NaSrAlF6 [P312] by optB88-vdW => softest optical mode frequency at q = 0 (negative if unstable) 13.54 cm^-1
delta-SnAu [P6<sub>3</sub>/mmc] by HISS => softest optical mode frequency at q = 0 (negative if unstable) 52.41 cm^-1
rhombohedral CaAl<sub>2</sub>S<sub>4</sub> (calcium thioaluminate) [R-3m], +4.5% shear deformation between [1-100] and [0001] by HSE06+D3 => softest optical mode frequency at q = 0 (negative if unstable) 51.08 cm^-1
1T-tantalum disulfide [P-3m1] by r²SCAN+D3(BJ) => softest optical mode frequency at q = 0 (negative if unstable) 224.8 cm^-1
cubic BiAuPt<sub>6</sub> [Fm-3m] by DFT-r2SCAN => softest optical mode frequency at q = 0 (negative if unstable) 50.32 cm^-1
monoclinic GaCuLi<sub>2</sub>F<sub>6</sub> [C2/m] by SevenNet-l3i5 (machine-learned potential) => softest optical mode frequency at q = 0 (negative if unstable) -45.08 cm^-1
rhombohedral GaInO<sub>3</sub> [R3c], ε<sub>biax</sub> = +1.5% in the (0001) plane by DFT-r2SCAN => softest optical mode frequency at q = 0 (negative if unstable) 135.6 cm^-1, lattice thermal conductivity (κ<sub>xx</sub> + κ<sub>yy</sub> + κ<sub>zz</sub>)/3 at 300 K 8.385 W m⁻¹ K⁻¹, lattice thermal conductivity κ<sub>⊥</sub> (normal to c) at 300 K 8.246 W m⁻¹ K⁻¹, κ<sub>L</sub>,c(300 K) 8.662 W m⁻¹ K⁻¹, lattice thermal conductivity (κ<sub>xx</sub> + κ<sub>yy</sub> + κ<sub>zz</sub>)/3 at 300 K with one isotope per element 8.403 W m⁻¹ K⁻¹
tetragonal BiCdSrF [P4/nmm], -1% uniaxial strain parallel to [110] by PET-OMat-S (machine-learned potential) => softest optical mode frequency at q = 0 (negative if unstable) 42.08 cm^-1
InGa2P2Bi [Cm] by DFT-r2SCAN => softest optical mode frequency at q = 0 (negative if unstable) 50.53 cm^-1, lattice thermal conductivity (κ<sub>xx</sub> + κ<sub>yy</sub> + κ<sub>zz</sub>)/3 at 300 K 12.67 W m⁻¹ K⁻¹, lattice thermal conductivity (κ<sub>xx</sub> + κ<sub>yy</sub> + κ<sub>zz</sub>)/3 at 300 K with one isotope per element 12.77 W m⁻¹ K⁻¹
wurtzite SiGe, +3.6% shear deformation between [11-20] and [0001] by Tersoff (force field) => softest optical mode frequency at q = 0 (negative if unstable) 124.1 cm^-1
VWRhPt [Pmmm], +4.5% shear strain between [100] and [001] by DFT-r2SCAN => softest optical mode frequency at q = 0 (negative if unstable) 99.43 cm^-1
monoclinic ZrHfS<sub>2</sub>Se<sub>2</sub> [C2/m] by rVV10 => softest optical mode frequency at q = 0 (negative if unstable) 52.73 cm^-1
rock-salt titanium carbide, -1.5% uniaxial strain parallel to [001] by DFT-PBEsol => softest optical mode frequency at q = 0 (negative if unstable) 534.4 cm^-1, ρ<sub>ph</sub>(300 K) in the ab plane 12.10 μΩ cm, c-axis ρ<sub>e</sub>-ph at 300 K 11.52 μΩ cm, e-ph coupling constant 0.193, electron MFP at 300 K 22.57 nm [measured: unstrained TiC (Fm-3m): resistivity = 68 μΩ cm (295 K, handbook value), resistivity = 52 μΩ cm]
C10H10Br4 [P21/c] by rVV10 => softest optical mode frequency at q = 0 (negative if unstable) 28.26 cm^-1
orthorhombic Pt<sub>2</sub>Nb [Immm], +1% uniaxial strain parallel to [010] by DFT-HSE06 => softest optical mode frequency at q = 0 (negative if unstable) 105.6 cm^-1
tetragonal Ti<sub>5</sub>Ta<sub>2</sub> [I4/mmm] by DFT-HSE06 => softest optical mode frequency at q = 0 (negative if unstable) -57.88 cm^-1
antifluorite lithium oxide, +6.75% shear deformation between [001] and [110] by DFT (LDA) => softest optical mode frequency at q = 0 (negative if unstable) 423.9 cm^-1, orientationally averaged electronic relative permittivity ε<sub>r</sub>,∞ 2.927, orientationally averaged refractive index in the long-wavelength limit 1.711 [measured: unstrained Li2O (Fm-3m): electronic permittivity = 2.68 (infrared reflectivity), refractive index = 1.644 (at 589.3 nm, 293 K)]
tetragonal GaIr<sub>2</sub>Ca<sub>2</sub>Si [P4mm] by DFT-PBEsol => softest optical mode frequency at q = 0 (negative if unstable) 126.4 cm^-1, ρ<sub>ph</sub>(300 K) in the ab plane 30.38 μΩ cm, c-axis ρ<sub>e</sub>-ph at 300 K 33.65 μΩ cm, e-ph coupling constant 0.250, electron MFP at 300 K 7.048 nm
orthorhombic CuTiZr [Imma] by PET-OMAD-S (machine-learned potential) => softest optical mode frequency at q = 0 (negative if unstable) -72.26 cm^-1
tetragonal RuBaAs [P4/nmm], ε<sub>biax</sub> = +2% in the (001) plane by PET-OMat-S (machine-learned potential) => softest optical mode frequency at q = 0 (negative if unstable) 59.16 cm^-1
ZnAlBSe4 [I-4] by DFT-PBEsol => softest optical mode frequency at q = 0 (negative if unstable) 82.62 cm^-1, orientationally averaged electronic relative permittivity ε<sub>r</sub>,∞ 6.996, orientationally averaged refractive index in the long-wavelength limit 2.645, double refraction (n<sub>e</sub> − n<sub>o</sub>) 0.015
hexagonal Ga<sub>2</sub>FeSi [P6<sub>3</sub>/mmc] by DFT-PBEsol => softest optical mode frequency at q = 0 (negative if unstable) 92.07 cm^-1
tetragonal Pd<sub>6</sub>ScTe [P4/mmm] by DFT-PBEsol => softest optical mode frequency at q = 0 (negative if unstable) 68.22 cm^-1
rhombohedral Ge<sub>3</sub>Sb<sub>2</sub>Se<sub>2</sub>Te<sub>4</sub> [R3m] by rVV10 => softest optical mode frequency at q = 0 (negative if unstable) 25.66 cm^-1